Calculated properties

- Sr$_2$Ru$_{0.733}$Rh$_{0.267}$O$_4$ (I4/mmm), statistically disordered mixed crystal: DFT (r2SCAN) formation energy -2.33 eV per atom
- LaYGeS (R3m): r²SCAN+rVV10 electrons per atom (filled shells, La 5d) 2.0, electrons per atom (filled shells, La 4f) 0.2, band centre from the Fermi level (filled shells, La 4f) -1.60 eV, electrons per atom (filled shells, Y 4d) 1.9, electrons per atom (filled shells, Ge 4s) 1.4, band centre from the Fermi level (filled shells, Ge 4s) -7.47 eV
- CrPaAsO$_6$ (P$\bar{3}$1c): r²SCAN+U magnetic moment 0.24 μB per atom
- AgCu$_4$(PO$_4$)$_3$ (C2/c): r²SCAN+U magnetic moment 0.00 μB per atom
- 1:2 ordered perovskite barium magnesium tantalate: AM05 volume 13.6 Å³ per atom; vs experiment: volume = 13.65 Å³/atom (diffraction)
- AgCuZnSnTe$_4$ (I$\bar{4}$): DFT (r2SCAN) computed band gap 0.40 eV
- Zr$_2$CI$_2$ (P$\bar{3}$m1): r²SCAN, from the optical spectrum plasma energy of the free electrons 1.76 eV
- Sr$_4$ScIn$_5$ (P4/mmm): DFT (r2SCAN) states at the Fermi level per eV per atom of its element (Sr 4d) 0.36, states at the Fermi level per eV per atom of its element (Sc 3d) 1.00, states at the Fermi level per eV per atom of its element (In 5s) 0.048, states at the Fermi level per eV per atom of its element (In 5p) 0.47
- TiMo$_4$Al (C2/m): DFT (r2SCAN) interband ε2 (3 eV) 25, interband ε2 (5 eV) 14
- K$_2$LaSmS$_4$ (P2/m): r²SCAN+rVV10 electron effective mass 0.66 electron masses
- Cu$_2$AuBr$_4$ (P$\bar{4}$2m): r²SCAN+rVV10 states at Fermi level with spin-orbit coupling 0.83 per eV per atom
- Rb$_5$OBr (C2/c): r²SCAN+rVV10 resistivity times mean free path along worst axis 120 ×10⁻¹⁶ Ω m²
- WFe$_2$Rh$_5$ (I4/mmm): DFT (r2SCAN) formation energy -0.19 eV per atom
- Cs3Tl2Br7 (I4/mmm): r²SCAN+rVV10 mean Bader basin volume (Cs) 41.7 Å³, mean Bader basin volume (Tl) 22.6 Å³, mean Bader basin volume (Br) 41.3 Å³
- K6Na14MgTl18 (Pm-3): DFT (r2SCAN) electron density of states mass 1.0 m_e, effective density of conduction states at 300 K 2.6e+19 per cm³, distance to the next conduction band 0.00 eV, hole mass 0.56 m_e, hole density of states mass 1.6 m_e, effective density of valence states at 300 K 5e+19 per cm³
- Fe7Co (R-3m), (10-11) surface, ending in half a plane of Fe over Fe, Fe, Fe and Co: DFT (r2SCAN) outer atoms move out from slab middle (Fe) -0.09 Å
- beta-Zr$_2$N$_2$S: AMSET without the carriers' screening of phonons (r²SCAN's bands fitted to HSE06's, with spin-orbit coupling) mobility of holes at 600 K by AMSET 37 cm²/(V s), peak power factor with holes at 600 K by AMSET 3.9 μW/(cm K²), Seebeck coefficient with 10¹⁹ holes per cm³ at 600 K by AMSET 250 μV/K, peak figure of merit with holes at 600 K for an assumed lattice 0.20, mobility of holes at 600 K by AMSET along the second-best axis 33 cm²/(V s), rate at which polar phonons scatter holes in the pure crystal at 600 K 92.9 per ps
- AgS$_2$ (Fmmm), copper on the silver site, on 1 of 10 sublattice sites: DFT (LDA) (remark: doubtful: it includes the strain energy of another functional's geometry) substitution energy -0.21 eV
- Ba2NH (R-3m), interstitial H: DD-RSH-CAM transition level above valence band (+1/-1) 2.10 eV, transition level below conduction band (+1/-1) 0.32 eV
- CaSF (C2/m): HSEsol+SOC (remark: without LO-TO splitting) highest zone-center phonon 566 cm⁻¹
- BaSnSb$_2$O$_8$ (P$\bar{3}$m1): r²SCAN+D3(BJ)-ATM (remark: doubtful) hole mass (harmonic mean over directions) 2.115 m_e
- Cs$_6$OTe (R$\bar{3}$m): r²SCAN+rVV10 exfoliation energy 14.7 meV/Å²
- Pd7Tl (P4/mmm), (001) surface: DFT (r2SCAN) (remark: on the Pd side of (001), next to Pd) barrier to splitting gaseous H2O in r2SCAN 0.34 eV, barrier to splitting adsorbed H2O in r2SCAN 0.77 eV, transition-state energy for splitting H2O in r2SCAN 0.34 eV, energy of H2O's fragments side by side in r2SCAN -0.39 eV
- ErCuO3 (Pbcm): DFT (r2SCAN) (remark: 4f levels left out) computed band gap 1.32 eV
- BaNiTiS3 (Cmcm): r²SCAN + spin-orbit coupling orbital moments (spins along b, Ti) 0.001 μB, orbital moments (spins along c, Ti) -0.003 μB
- Rb$_2$AgCl$_7$ (C2/m): r²SCAN+rVV10 distance to the next valence band 0.06 eV
- Ir$_5$PtAl$_6$ (Cmmm): DFT (r2SCAN) width of hyperbolic range 0.00 eV, mean interband ε2 from 800 to 2500 nm 21
- beta-dicalcium silicate: hybrid DFT (HSE06) electronic permittivity 2.98, refractive index 1.73, birefringence 0.024, reflectance below the gap 0.071, electronic polarisability 8.14 Å³ per formula unit; vs experiment: refractive index = 1.715 (β (larnite), at 589 nm), size of the birefringence = 0.023 (larnite, at 589 nm)
- NaTaVO$_5$ (C2/c): r²SCAN+U electrons per atom (filled shells, Ta 5d) 2.3, band centre from the valence band top (filled shells, Ta 5d) -5.78 eV, electrons per atom (filled shells, V 3d) 3.0, band centre from the valence band top (filled shells, V 3d) -4.17 eV, electrons per atom (filled shells, O 2p) 4.9, band centre from the valence band top (filled shells, O 2p) -4.38 eV
- C$_{16}$H$_{20}$Co$_3$N$_{14}$O$_{12}$ (P$\bar{1}$): r²SCAN+rVV10 elastic constant (C24) -2.5 GPa, elastic constant (C25) 1.5 GPa, elastic constant (C26) 10.1 GPa, elastic constant (C34) -2.1 GPa, elastic constant (C35) -6.9 GPa, elastic constant (C36) -1.6 GPa
- Cd$_4$HgSSe$_4$ (R3m): PET-OMat-S (machine-learned potential) lowest optical phonon at the zone centre (negative if imaginary) 20.86 cm⁻¹
- hexagonal Si$_3$N$_4$(0001) on SnSe$_2$(0001): r²SCAN+rVV10 with HSE06 band edges valence offset (film less substrate) -0.34 eV, conduction offset (film less substrate) 4.18 eV